## Y2Cu2O5 in C2/m
DFT-r2SCAN results
antiferromagnetic-to-paramagnetic transition temperature: 121 K
molecular-field ordering temperature: 420 K
ΘCW: -294 K
magnon energy bandwidth: 385 meV
highest magnon speed: 180 km/s

## CsCdRhBr6 in #149
DFT-HSE06 results
theoretical Eg: 3.20 eV

## Y2HfRh2 in #127
DFT-r2SCAN results
heat of formation: -0.69 eV per atom

## interfacial sulfur impurity on silicon lattice sites, TiN(001) on Si(001), 1.35×10¹⁴/cm²
DFT-r2SCAN results
remark: a lone dopant may differ; an idealized interface; this method failed its lab check
Schottky barrier height for electrons: 0.58 eV
p-type Schottky barrier height: 0.20 eV

## Lu2GeO5 in C2/c
an optimally tuned hybrid with spin-orbit coupling results
theoretical Eg: 6.65 eV

## Pb2WO5 in C2/m
DFT-HSE06 results
theoretical Eg (direct): 4.41 eV
ρ_calc: 7.70 g/cc
energy above the convex hull of competing phases: -7 meV per atom
measured: Pb2WO5 (C2/c): band gap = 3.4 eV (powder, UV/Vis reflectance edge)

## Sr6YAl(BO3)6 in R-3, holes
HSE06 + spin-orbit coupling results
remark: The holes are so heavy that they may hop rather than move in bands, which the calculation assumes
S (300 K, doping 1e+18 cm⁻³): 790 μV K⁻¹
S (300 K, doping 1e+19 cm⁻³): 592 μV K⁻¹
S (300 K, doping 1e+20 cm⁻³): 393 μV K⁻¹
S (300 K, doping 1e+21 cm⁻³): 194 μV K⁻¹

## SrPdGa2Ge in #44
DFT-r2SCAN results
electric field gradient Vzz at Sr: 0.66 ×10²¹ V/m²
electric field gradient asymmetry η at the strontium nucleus: 0.11
Sr quadrupolar coupling magnitude: 4.90 MHz
highest Sr NQR frequency: 0.816 MHz
electric field gradient Vzz at Pd: 3.37 ×10²¹ V/m²
electric field gradient asymmetry η at the palladium nucleus: 0.05

## WPt5 in Cmmm, (010) surface, 11.7 Å film
EAM (force field) results
surface energy: 1.93 J/m²

## Tb2Mn12P7 in P-6
DFT-r2SCAN results
mean Bader effective charge QB of Tb: 1.55 e
mean Bader effective charge QB of Mn: 0.58 e
mean Bader effective charge QB of P: -1.45 e

## MnSO3 in #148
r2SCAN+U results
S quadrupolar coupling magnitude: 36.5 MHz
highest S NQR frequency: 18.3 MHz

## Tm15S22 in #12
DFT-r2SCAN results
44 component of the elastic stiffness tensor in Voigt notation: 32.0 GPa
55 component of the elastic stiffness tensor in Voigt notation: 30.0 GPa
66 component of the elastic stiffness tensor in Voigt notation: 34.9 GPa
15 component of the elastic stiffness tensor in Voigt notation: 1.1 GPa
25 component of the elastic stiffness tensor in Voigt notation: 1.0 GPa
35 component of the elastic stiffness tensor in Voigt notation: -1.4 GPa